First-principles data

Ca2PdCuP2 (space group P-6m2) was studied in r²SCAN, where its min. optical phonon freq. at Γ (imag. as negative) equals 85.64 cm-1. Nb3O2Cl5 (space group Pnnm) was studied in r²SCAN, where its average volume per atom equals 20.0 Å³/atom. Experiment gives it a volume of 19.56 Å³/atom (diffraction). KPtPS4 (space group I4/mcm) was studied in r²SCAN+rVV10, where its ΔEf equals -0.71 eV atom⁻¹. KAgZrTe3 (space group P21/m) was studied in r²SCAN+rVV10, where its EFG Vzz (K) equals 0.53 ×10²¹ V/m², its potassium electric field gradient (EFG) asymmetry parameter equals 0.84, its unsigned quadrupole coupling constant (QCC) of K equals 0.775 MHz, its max. NQR freq. (K) equals 0.430 MHz, its EFG Vzz (Ag) equals -0.94 ×10²¹ V/m² and its silver electric field gradient (EFG) asymmetry parameter equals 0.97. Within HSE, hexagonal tungsten monocarbide (space group P-6m2) (-1.5% biaxial strain in the (11-20) plane) is found to have a min. optical phonon freq. at Γ (imag. as negative) of 635.9 cm-1. Within r²SCAN, BaTmF5 (space group C2/c) (remark: 4f levels left out) is found to have an E_above_hull of 5 meV/atom and a density of 6.56 g/cm3. Pt4Pd3Si (space group I4/mmm) (+2.25% shear strain between [110] and [001]) was studied in GGA-PBEsol, where its min. optical phonon freq. at Γ (imag. as negative) equals 73.61 cm-1. Within r²SCAN, RbScHBP2O9 (space group P-1) is found to have an E_above_hull of 0.0 meV/atom, an E_coh of 5.70 eV atom⁻¹ and a density of 3.11 g/cm3. Nb3MoN4 (space group P-6m2) (+1.5% biaxial strain in the (0001) plane) was studied in GGA-PBEsol, where its density of states within about 0.2 eV of the Fermi energy equals 0.302 states/eV per atom, its strain energy equals 9.683 meV/atom and its average in-plane normal stress (+ tensile, − compressive) equals 10.32 GPa. CoRh3 (space group Imm2) was studied in r²SCAN, where its Im ε_inter at ħω = 3 eV equals 18 and its Im ε_inter at ħω = 5 eV equals 5.9. Within r²SCAN with HSE06 band edges, N_{O} in PbTi3O7 (space group P21/m) (site 2e at 0.36 0.25 0.48, in the growth that favours it most) is found to have a formation energy (EF = Eg/2) of 2.02 eV. Within r²SCAN with HSE06 band edges, V_{Sr} in Sr3ZnPdO6 (space group R-3c) (in the growth that favours it most) is found to have a defect formation energy of the +2 charge state for EF at the valence band edge of 4.70 eV, a defect formation energy of the 0 charge state for EF at the valence band edge of 4.64 eV, a defect formation energy of the -1 charge state for EF at the valence band edge of 4.93 eV and a defect formation energy of the -2 charge state for EF at the valence band edge of 5.85 eV. Within linear response in PBEsol, PrIr3B2 (space group P6/mmm) is found to have an electron-phonon mass enhancement parameter λ of 0.72. Within GGA-PBEsol, Ni7Hg (space group Fm-3m) is found to have a density of 10.98 g/cm3, an average distance from each atom to its closest neighbor of 2.538 Å, a lattice parameter a of 7.179 Å and a mean Hg-site bond distance (CN = 12) of 2.538 Å. YMgPt4Si2 (space group Amm2) was studied in r²SCAN, where its ⟨ε2^inter⟩ (800–2500 nm) equals 24. CaZr(AsO4)2 (space group I-4m2) was studied in r²SCAN, where its C11 equals 258 GPa, its C12 equals 46.8 GPa, its C13 equals 98.0 GPa, its C33 equals 365 GPa, its C44 equals 69.7 GPa and its C66 equals 24.9 GPa.